Simulation summary

compound  space group  measured  theory  volume [Å³ per atom]
NaNCS  R3m  NaNCS (Pnma): volume = 19.36 Å³/atom (diffraction)  PET-OMAD-S (machine-learned potential)  20
boron nitride  P-6m2, no. 187  BN (F-43m): volume = 5.91 Å³/atom (diffraction)  LDA  9